First-principles data

## Y6Se5 (C2/m), wavelength: 633, thickness: 10
DFT-PBEsol results
minimum plasma frequency over polarization directions: 2.51 eV
optical reflectance for 633 nm light: 62 %
plasmonic figure of merit −ε′/ε″ at 633 nm: 0.83
L*: 78
a* value: 0.00
b* color value (+ yellow, − blue): 17

## orthorhombic NaTaO3 (Pnma, #62), temperature: 300
DFT-r2SCAN results
largest eigenvalue of κ_lat (r2SCAN, phonon BTE, T = 300 K): 4.62 W/m·K
lattice contribution to the thermal conductivity at 300 K (directional average, single isotope per element, r2SCAN + BTE): 4.42 W/m·K
4ph scattering rate Γ_4ph normalised by the total rate for heat-carrying modes at 300 K (BTE with r2SCAN force constants): 15 %
phonon mean-free-path at a normalised accumulated thermal conductivity of 0.5 at 300 K (Peierls–Boltzmann equation, r²SCAN): 7.2 nm

## Ag1 Bi2 K1 S4 (Cmc21, #36)
PBEsol, harmonic results
ω_max (PBEsol phonons): 299 cm⁻¹
most negative imaginary-mode wavenumber calculated with the PBEsol functional (0 if none): 0 cm⁻¹
lowest non-acoustic phonon frequency at Γ using the PBEsol functional (negative values denote imaginary modes): 22 cm⁻¹
Ag-projected mean phonon frequency from PBEsol: 77 cm⁻¹
one-dimensional root mean square displacement of silver atoms at 298 K (PBEsol): 0.160 Å
one-dimensional root mean square displacement of silver atoms at 0 K (PBEsol): 0.0527 Å

## rock-salt NaBr (Fm-3m)
DFT-PBEsol results
lattice parameter a: 5.916 Å
mass per unit volume: 3.301 g/cc
avg. NN distance rNN: 2.958 Å
shortest Br–X distance (X in the first shell): 2.958 Å
distance from Br to its farthest first-shell neighbor: 2.958 Å
measured: a = 5.97 Å (298 K), density = 3.205 g/cm³ (cubic, 290.65 K)

## cubic BaF2
BLYP+D3 results
remark: doubtful
hole effective mass (harmonic mean over directions): 3.889 m0

## K2NaAlF6 (Fm-3m)
CHGNet 0.3.0 (machine-learned potential) results
bulk elastic modulus: 42 GPa

## Br1 Cl3 In1 K1 Zn1 (Pnma, #62)
the Bethe-Salpeter equation (on r2SCAN's bands) results
Eb^BSE (lowest singlet exciton): 1.046 eV
energy offset ΔE of the lowest optically bright exciton from the lowest singlet state: 0.000 meV
splitting between the lowest singlet and the first non-dark singlet: 0.000 meV
total oscillator strength f_tot of the first bright exciton: 2.96 per nm³
polarization-maximized oscillator strength of the lowest bright excitonic transition: 8.9 per nm³
ΔEST: 930.9 meV

## CsCl-type RuSi (Pm-3m)
PET-OMAD-S (machine-learned potential) results
Hill-averaged Poisson ratio: 0.302
polycrystalline longitudinal elastic wave velocity vl: 6.784 km/s
polycrystalline shear wave velocity: 3.610 km/s
θD from elastic constants: 520.1 K

## Ga1 Mg1 Yb1 (Pnma, #62)
DFT-r2SCAN results
mass per unit volume: 6.40 g/cc
signed distance to the hull of all other phases (positive above): 25 meV per atom
cohesive energy (E_coh): 2.63 eV per atom
Fermi-level density of states: 1.19 per eV per atom

## galena (PbS) (Fm-3m, #225)
DFT-PBE results
polycrystalline longitudinal elastic wave velocity vl: 3.567 km/s
polycrystalline shear wave velocity: 2.032 km/s
θD from elastic constants: 224.1 K
measured: longitudinal speed of sound = 3460 m/s (NaCl type), transverse speed of sound = 1910 m/s (NaCl type), Debye temperature = 225 K (NaCl type, calorimetric)

## Ge2Sb2Te4Se (P3m1)
r2SCAN+D4 results
theoretical difference between the minimum direct gap and the fundamental band gap of the freestanding monolayer: 0.07 eV
IP of the freestanding monolayer: 5.05 eV
vacuum level offset ΔE_vac between the two sides of an isolated layer: 0.52 eV
theoretical ΔEg (free-standing 1L − bulk): 0.28 eV
isolated-layer net areal moment density m/A: 0 μB per nm²

## half-Heusler HfPtGe (F-43m, #216), +0.8% strain applied along the [001] axis
DFT-PBE results
remark: doubtful
CBM effective mass: 1.04 m0

## F23 Hg6 Na3 Sn4 (P1, #1)
r2SCAN with independent particles and HSE06's gap, where absorption reaches 1 per μm results
remark: by direct transitions alone, 0.18 eV above the indirect gap
threshold energy hν for an absorption coefficient of 1 per micron: 3.61 eV

## O9 Pb2 Sn1 Ti3 (P4/mmm, #123), under an applied pressure of 8 GPa
DFT (LDA) results
theoretical minimum direct band gap: 1.271 eV

## O7 Rb2 Si3 (R-3m, #166)
DFT-r2SCAN results
electronic contribution to the dielectric constant: 2.86
lowest optical phonon frequency: 76 cm⁻¹
frequency of the highest optical mode at the Γ point (LO–TO splitting included): 1120 cm⁻¹
width of the negative-permittivity region between 770 and 1250 cm⁻¹: 31 cm⁻¹

## Ba1 S3 V1 (Cmc21, #36), u: 7.0, double counting: following, kelvin: 600
PBEsol+DMFT at 600 K with U = 7 eV, paramagnetic results
paramagnetic DMFT band gap: 0.0 eV
m*/m_band (DMFT): 3.2
γ per formula unit (DMFT): 38.7 mJ/(mol K²)
largest long-time local moment (z component, paramagnetic DMFT): 0.9 μB
largest instantaneous local magnetic moment along one axis from DMFT: 1.86 μB

## Hf1 O1 (P-62m, #189)
DFT-r2SCAN results
mass per unit volume: 12.98 g/cc
signed distance to the hull of all other phases (positive above): 80 meV per atom
cohesive energy (E_coh): 7.39 eV per atom
Fermi-level density of states: 0.01 per eV per atom

## Be3 Cu2 Zr1 (P6/mmm, #191)
DFT-r2SCAN results
mass per unit volume: 5.81 g/cc
signed distance to the hull of all other phases (positive above): -4 meV per atom
cohesive energy (E_coh): 4.40 eV per atom
Fermi-level density of states: 0.30 per eV per atom

## H1 I1 Na2 O1 (C2/c, #15)
DFT-PBE results
modulus of elasticity in shear: 3.7 GPa
elastic modulus: 10 GPa

## ordered Ga0.5Al0.5P0.5Sb0.5 (Pmm2, #25)
DFT-PBEsol results
minimum optical phonon frequency ω_min at the Γ point (imaginary modes negative): 71.81 cm⁻¹

## C1 N1 Ti2 (R-3m, #166), P_C, 1 out of 7
DFT (LDA) results
DOS within ~0.4 eV of EF: 0.327 states/eV per atom

## O4 Pt1 Rh2 (P21/c, #14)
DFT-r2SCAN results
net magnetization: 0.0 μB/atom

## F6 Lu1 Tl1 (P-6, #174)
DD-r2SCANH with spin-orbit coupling results
Eg^dir − Eg (DD-r2SCANH): 0.03 eV

## Be1 N2 W1 (R3m, #160)
DFT-HSE06 results
theoretical Eg: 1.9 eV